First-principles data

ScMgCuAsP in P3m1 by HSE06 hybrid DFT => calculated minimum direct energy gap 1.51 eV
Be2SiO4 in R-3 by HSE06 hybrid DFT => calculated minimum direct energy gap 7.95 eV; vs measured: band gap 8.5 eV (single crystal, 300 K, estimate from VUV reflection and luminescence excitation spectra)
rhombohedral Ti<sub>2</sub>MgBaO<sub>6</sub> in R3 by HSE06 hybrid DFT => calculated minimum direct energy gap 4.79 eV
monoclinic OsScMg<sub>2</sub>O<sub>6</sub> in C2/m by r2SCAN meta-GGA => calculated minimum direct energy gap 1.24 eV
rhombohedral WTiLi<sub>2</sub>O<sub>6</sub> in R3 by HSE06 hybrid DFT => calculated minimum direct energy gap 4.53 eV
MoTeO5 in P21 by HSE06 hybrid DFT => calculated minimum direct energy gap 3.38 eV
Na2GeO3 in C2/m by HSE06 hybrid DFT => calculated minimum direct energy gap 5.24 eV
monoclinic ZnIBr in Cc by HSE06 hybrid DFT => calculated minimum direct energy gap 4.04 eV
TlSbO3 in P-31c by HSE06 hybrid DFT => calculated minimum direct energy gap 3.27 eV
Sr2Ta2O7 in Cmc21 by HSE06 hybrid DFT => calculated minimum direct energy gap 4.49 eV; vs measured: Sr2Ta2O7 (Cmcm): band gap 4.5 eV
monoclinic Al<sub>2</sub>VO<sub>8</sub>P in C2 by HSE06 hybrid DFT => calculated minimum direct energy gap 5.44 eV, D<sub>calc</sub> 2.06 g/cm^3
cubic K3Sb in Fm-3m by r2SCAN+rVV10 => calculated minimum direct energy gap 1.40 eV; vs measured: band gap 1.4 eV (cubic, p-type)
rhombohedral Th<sub>3</sub>Ca<sub>3</sub>Sb<sub>2</sub>Se<sub>6</sub> in R3 by HSE06 hybrid DFT => calculated minimum direct energy gap 0.88 eV
rhombohedral AlYF<sub>6</sub> in R-3 by r2SCAN0 => calculated minimum direct energy gap 11.15 eV, D<sub>calc</sub> 3.30 g/cm^3, formation energy ΔE<sub>cp</sub> relative to the most competing phases 41 meV/atom
RbCuTiTe3 in Pnna by r2SCANh => calculated minimum direct energy gap 1.58 eV, D<sub>calc</sub> 4.69 g/cm^3
Cs2LiAgPo2 in P-4m2 by HSE06 hybrid DFT => calculated minimum direct energy gap 1.51 eV, calculated band gap including spin-orbit coupling 0.70 eV
ilmenite-type sodium manganese trichloride by r2SCAN+U => calculated minimum direct energy gap 4.56 eV
O3-type potassium chromite by HSE06 hybrid DFT => calculated minimum direct energy gap 4.93 eV
orthorhombic Zn<sub>2</sub>CaO<sub>3</sub> in Cmc2<sub>1</sub> by HSE06 hybrid DFT => calculated minimum direct energy gap 3.46 eV, D<sub>calc</sub> 4.51 g/cm^3, formation energy ΔE<sub>cp</sub> relative to the most competing phases 35 meV/atom
orthorhombic rubidium cyanate in Ima2 by HSE06 hybrid DFT => calculated minimum direct energy gap 6.24 eV
orthorhombic InZnNTe in Pna2<sub>1</sub> by r2SCAN meta-GGA => calculated minimum direct energy gap 0.82 eV
MnSeO3 in Pnma by r2SCAN+U => calculated minimum direct energy gap 3.80 eV
rhombohedral RuNiLa<sub>2</sub>O<sub>6</sub> in R-3 by r2SCAN+U => calculated minimum direct energy gap 0.63 eV
hexagonal LaHS in P6<sub>3</sub>/mmc by HSEsol => calculated minimum direct energy gap 2.99 eV, D<sub>calc</sub> 5.45 g/cm^3, formation energy ΔE<sub>cp</sub> relative to the most competing phases -108 meV/atom
monoclinic Nb<sub>2</sub>S<sub>4</sub>IBr<sub>3</sub> in Cm by HSE06 hybrid DFT => calculated minimum direct energy gap 1.57 eV
monoclinic CrAs<sub>2</sub>O<sub>7</sub> in P2<sub>1</sub> by r2SCANh => calculated minimum direct energy gap 1.94 eV, D<sub>calc</sub> 3.88 g/cm^3
monoclinic CsPbO<sub>4</sub>C in Pm by r2SCAN meta-GGA => calculated minimum direct energy gap 1.82 eV
tetragonal MoAgCsO<sub>4</sub> in I-4 by HSE06 hybrid DFT => calculated minimum direct energy gap 4.03 eV
Cs2LiLuF6 in P-3m1 by HSE06 hybrid DFT => calculated minimum direct energy gap 8.40 eV, D<sub>calc</sub> 4.66 g/cm^3
tetragonal Ag<sub>2</sub>YBS<sub>4</sub> in I-42m by HSE06 hybrid DFT => calculated minimum direct energy gap 0.88 eV
orthorhombic C<sub>2</sub>H<sub>6</sub>O<sub>2</sub>S in Cmcm by r2SCAN+D4 => calculated minimum direct energy gap 6.91 eV
tetragonal MgKAs in P4/nmm by r2SCANh => calculated minimum direct energy gap 2.27 eV, D<sub>calc</sub> 2.87 g/cm^3, formation energy ΔE<sub>cp</sub> relative to the most competing phases -124 meV/atom